Simulation summary

| Compound | Symmetry | Case | Functional | Remark | Work function [eV] | lab value |
|---|---|---|---|---|---|---|
| Hf4O | Cmce | (010) surface | DFT-r2SCAN | - | 3.73 | - |
| Zr2PbC MAX phase(10-11) slab | - | Zr termination above C | DFT-r2SCAN | - | 3.26 | - |
| BiSc2O2 | I4/mmm | (001) surface | DFT-r2SCAN | - | 5.30 | - |
| niobium(IV) sulfide (NbS2) | R3m, no. 160 | two-dimensional structure, 2 layers | DFT-r2SCAN | - | 5.45 | - |
| Mn5Co6Si(001) slab | Immm, no. 71 | 17.8 Å film | DFT-HSE06 | doubtful | 4.13 | - |
| CrB2 | P63/mmc | (10-13) surface | DFT-r2SCAN | - | 4.94 | CrB2 (P6/mmm): work function = 3.36 eV (thermionic constant term, thermionic emission) |
| Ti4Nb4Rh | I4/mmm | (110) surface, 13.6 Å film | HISS | - | 4.95 | - |
| monoclinic SrIrO3(100) slab | - | - | DFT-r2SCAN | - | 4.58 | SrIrO3 (orthorhombic perovskite, Pnma): work function = 5.3 eV (film, XPS secondary electron cut-off) |